{"compound": "MgZnSe2", "space_group": "R-3m", "method": "PBEsol", "remark": "without LO-TO splitting", "top zone-centre optical mode [cm^-1]": 270}
{"compound": "rock-salt baria", "system": "+2.4% uniaxial deformation along [001], cell otherwise fixed", "method": "GLLB-SC", "calculated electronic band gap [eV]": 4.6, "measured": "unstrained BaO (cubic, Fm-3m): band gap 3.8 eV (300 K)"}
{"compound": "Fr2WOCl5", "space_group": "I4mm", "system": "(100) surface, 10.7 Å film", "method": "PBEsol", "work function [eV]": 4.3}
{"compound": "La2Hf2O7", "space_group": "Fd-3m", "system": "temperature: 300", "method": "Boltzmann equation in PET-MAD, on a structure that the potential relaxed and DFT didn't", "relative coherence contribution to the lattice thermal conductivity at room temperature (BTE, machine-learned potential) [%]": 22.12, "fractional four-phonon scattering rate Γ4/Γ_tot of heat-carrying phonons at room temperature from the Boltzmann transport equation (BTE) using an ML interatomic potential [%]": 11.5, "MLIP-BTE mean free path Λ50 at 50% thermal conductivity accumulation at room temperature [nm]": 11.2, "lattice thermal conductivity along the a axis at room temperature from the Boltzmann transport equation with a machine learning interatomic potential [W m-1 K-1]": 2.61, "bb component of the lattice thermal conductivity tensor at room temperature (BTE with MLIP force constants) [W m-1 K-1]": 2.61, "c-axis lattice thermal conductivity at room temperature from the Boltzmann transport equation with a machine-learned potential [W m-1 K-1]": 2.61}
{"compound": "BaPtSi", "space_group": "P2₁3, #198", "method": "r²SCAN", "plasma frequency ωp [eV]": 2.48, "root-mean-square Fermi velocity [×10⁵ m/s]": 5.33, "resistivity–mean free path product (ρλ) [×10⁻¹⁶ Ω m²]": 42.7}
{"compound": "Ba₄Pt₂Ga₃", "space_group": "C2/m, #12", "method": "r²SCAN", "spectral extent of optical hyperbolicity [eV]": 0.00, "absorptive part ε2 of the interband dielectric function averaged from 800 to 2500 nm": 32}
{"compound": "BiAlO₃", "space_group": "Pcca, #54", "method": "r²SCAN", "lattice vibrational free energy at 50 K [meV/atom]": 69, "lattice vibrational free energy at 100 K [meV/atom]": 67, "lattice vibrational free energy at 200 K [meV/atom]": 56, "lattice vibrational free energy at 298 K [meV/atom]": 38, "lattice vibrational free energy at 600 K [meV/atom]": -52, "lattice vibrational free energy at 1000 K [meV/atom]": -226}
{"compound": "molybdenum diphosphide", "space_group": "Cmc2₁, #36", "method": "vdW-DF-cx", "calculated electronic band gap [eV]": 0.0, "measured": "band gap 0 eV (orthorhombic Cmc21, metallic, no gap)"}
{"compound": "BaPtIn", "space_group": "C2/m", "method": "r²SCAN", "bulk elastic modulus [GPa]": 36}
{"compound": "Y₂Rh₃Pt", "space_group": "R3̄m, #166", "method": "r²SCAN", "shear modulus [GPa]": 68.3, "Young's modulus E [GPa]": 181, "Poisson's ratio": 0.32, "crystal density [g/cm3]": 10.6, "B [GPa]": 171, "elastic anisotropy index Aᵁ": 0.29}
{"compound": "LiAlGe", "space_group": "F-43m", "system": "at 300 K", "method": "r²SCAN", "force from third-order IFCs as % of that from second-order IFCs at classical thermal displacements": 19, "percentage contribution of four-phonon processes to the scattering of heat-carrying phonons": 4, "tunnelling contribution as a percentage of thermal conductivity": 1}
{"compound": "Zr₇As₄", "space_group": "C2/m, #12", "method": "r²SCAN", "bulk elastic modulus [GPa]": 133}
{"compound": "Co₂PtTe₆", "space_group": "P3̄1m, #162", "method": "r2SCAN+rVV10", "calculated electronic band gap [eV]": 0.0}
{"compound": "Y₃Ni₃In", "space_group": "Cmcm, #63", "method": "r²SCAN", "per-atom electron population of the occupied Y(4d) states": 2.1, "Y 4d-band center vs. EF (occupied states) [eV]": -2.03, "per-atom electron population of the occupied Ni(3d) states": 8.9, "Ni 3d-band center vs. EF (occupied states) [eV]": -1.90, "per-atom electron population of the occupied In(5s) states": 1.2, "In 5s-band center vs. EF (occupied states) [eV]": -6.26}
{"compound": "Y₂MgC", "space_group": "P6₃/mmc, #194", "method": "r²SCAN", "ratio of absorption cross-section to particle volume for a small sphere suspended in water at wavelengths of 400 to 700 nm [μm²/μm³]": 28, "ratio of absorption cross-section to particle volume for a small sphere suspended in water at wavelengths of 700 to 1350 nm [μm²/μm³]": 8.1}
{"compound": "Li₆Cr₂O₇", "space_group": "P1̄, #2", "method": "r2SCAN+U", "mh* (11° from a) [m₀]": 5.7, "effective mass of holes at 14° to the c-axis [m₀]": 12, "effective mass of holes at 8° to the ac-plane normal [m₀]": 38}
{"compound": "AgCuIn₂Te₄", "space_group": "I4̄, #82", "system": "pressurized to 4 GPa", "method": "PBEsol", "lowest Γ-point phonon frequency excluding acoustic modes (imaginary reported as negative) [cm^-1]": 26.95}
{"compound": "Ba2In4Ga3Bi", "space_group": "P-4m2", "method": "r²SCAN", "per-atom electron population of the occupied Ga(4s) states": 1.2, "Ga 4s-band center vs. EF (occupied states) [eV]": -6.24, "per-atom electron population of the occupied Ga(4p) states": 2.3, "Ga 4p-band center vs. EF (occupied states) [eV]": -2.84, "per-atom electron population of the occupied Bi(6s) states": 1.7, "Bi 6s-band center vs. EF (occupied states) [eV]": -11.18}
{"compound": "La3Pt4Sn4", "space_group": "Immm", "method": "r²SCAN", "La 5d partial density of states at the Fermi level per eV per La atom": 0.86, "La 4f partial density of states at the Fermi level per eV per La atom": 0.11, "Pt 5d partial density of states at the Fermi level per eV per Pt atom": 0.18, "Sn 5s partial density of states at the Fermi level per eV per Sn atom": 0.052, "Sn 5p partial density of states at the Fermi level per eV per Sn atom": 0.39}
{"compound": "Fe₃(O₂)₄(PO₄)₂", "space_group": "P1̄, #2", "method": "r2SCAN+U+rVV10", "elastic modulus c44 [GPa]": 8.5, "elastic modulus c55 [GPa]": 8.1, "elastic modulus c66 [GPa]": 15.6, "elastic modulus c14 [GPa]": -0.5, "elastic modulus c15 [GPa]": 3.2, "elastic modulus c16 [GPa]": 4.4}
{"compound": "F-43m HoNiSb(100) on I4/mmm Rb2HgO2(001)", "method": "r2SCAN+rVV10", "interface separation energy [J/m2]": 0.464, "d_min (film–substrate) [Å]": 1.85, "interface dipole [eV]": 2.09}
{"compound": "CrRh₂", "space_group": "I4/mmm, #139", "method": "r²SCAN", "ratio of absorption cross-section to particle volume for a small sphere suspended in water at wavelengths of 400 to 700 nm [μm²/μm³]": 8.5, "ratio of absorption cross-section to particle volume for a small sphere suspended in water at wavelengths of 700 to 1350 nm [μm²/μm³]": 2.4}
{"compound": "KNaLaTaO₅", "space_group": "P4/nmm, #129", "method": "r²SCAN", "phonon cutoff frequency [cm^-1]": 856, "highest LO phonon frequency at Γ [cm^-1]": 856, "average phonon frequency ⟨ω⟩ [cm^-1]": 300, "Debye temperature θD from the average phonon frequency [K]": 575, "largest phonon band gap [cm^-1]": 68, "zero-point vibrational energy [meV/atom]": 55.7}
{"compound": "Ba₄Sn₃MoO₁₂", "space_group": "I4/mmm, #139", "method": "r2SCAN+U shifted to the HSE06 gap", "calculated absorption edge offset above Eg [eV]": 1.50, "optical absorption edge at 10 μm⁻¹ (direct transitions only) [eV]": 4.07, "optical absorption coefficient for vertical transitions at a wavelength of 589 nm [per μm]": 0.038, "photovoltaic efficiency limit of a 0.5 μm film from direct optical transitions [%]": 2.7}
{"compound": "cobalt diantimonide", "space_group": "P2₁/c, #14", "system": "(010) facet", "method": "r²SCAN", "surface formation energy [J/m2]": 0.8}
{"compound": "NdAuIn", "space_group": "P6̄2m, #189", "method": "r²SCAN", "spectral reflectance R(λ) at 450 nm [%]": 51, "spectral reflectance R(λ) at 550 nm [%]": 51, "spectral reflectance R(λ) at 633 nm [%]": 56, "spectral reflectance R(λ) at 650 nm [%]": 55}
{"compound": "InSnTe3", "space_group": "C2/m", "method": "r2SCAN+rVV10", "plasma frequency ωp [eV]": 2.75, "root-mean-square Fermi velocity [×10⁵ m/s]": 5.90, "resistivity–mean free path product (ρλ) [×10⁻¹⁶ Ω m²]": 40.8, "min. plasma freq. [eV]": 1.51, "ħω_p (max) [eV]": 3.92, "product of bulk resistivity and mean free path (ρ0λ) along the optimal axis [×10⁻¹⁶ Ω m²]": 20.8}
{"compound": "Li₃Zr₃TiNi₄In₃Pb", "space_group": "R3m, #160", "system": "temperature: 300, bands: hse06, carriers: electrons, doping: 19", "method": "AMSET without the carriers' screening of phonons (r2SCAN's bands fitted to HSE06's, with spin-orbit coupling)", "Seebeck coefficient calculated with AMSET at room temperature and an electron concentration of 10¹⁹ cm⁻³ [μV K⁻¹]": -291, "AMSET-calculated power factor (PF) at room temperature, maximised over electron concentration [μW/(cm K²)]": 47.0, "peak n-type thermoelectric power factor S²σ at room temperature along the most favorable axis, from AMSET [μW/(cm K²)]": 49.3, "n-type power factor anisotropy at room temperature (AMSET, best-axis peak over worst-axis value at the same doping)": 1.1, "maximum figure of merit zT under electron doping at room temperature using an assumed lattice thermal conductivity": 0.47}
{"compound": "ZnAl₂GeN₄", "space_group": "I4̄2m, #121", "system": "absolute temperature 600 K", "method": "r²SCAN", "lattice thermal conductivity κL [W m-1 K-1]": 33, "isotopically pure κph [W m-1 K-1]": 34, "polycrystalline lattice thermal conductivity (100 nm grain size) [W m-1 K-1]": 16, "lattice thermal diffusivity [mm²/s]": 9.7, "ρc_v [MJ/(m³ K)]": 3.37, "anharmonic phonon linewidth as a percentage of phonon frequency (weighted by heat capacity)": 1.0}
{"compound": "Ba3ZnON2", "space_group": "P4/mmm", "system": "Al on Zn's site", "method": "r2SCAN with HSE06 band edges", "ZPL energy for hole capture by the 0 charge state [eV]": 1.05, "lattice reorganization energy λ (h⁺ capture, initial q = 0) [eV]": 0.61, "average vibrational quantum for hole capture by a center of charge 0 [meV]": 47, "lower bound on the HR factor for hole capture at charge 0": 12.9, "classical barrier ΔEb for non-radiative hole capture in the 0 charge state [eV]": 0.08}
{"compound": "CsGaH₄", "space_group": "P4₂/nmc, #137", "method": "r²SCAN", "electric field gradient Vzz at Cs [×10²¹ V/m²]": -0.67, "Cs quadrupolar asymmetry parameter ηQ": 0.00, "abs(CQ) for Cs [MHz]": 0.055, "position of the highest-frequency peak in the cesium NQR spectrum [MHz]": 0.012, "electric field gradient Vzz at Ga [×10²¹ V/m²]": -0.062, "Ga quadrupolar asymmetry parameter ηQ": 0.00}
{"compound": "C16H10ZnN4O2", "space_group": "P-1", "system": "at 2 GPa", "method": "HSE06+D3(BJ)", "volume per atom [Å3/atom]": 9}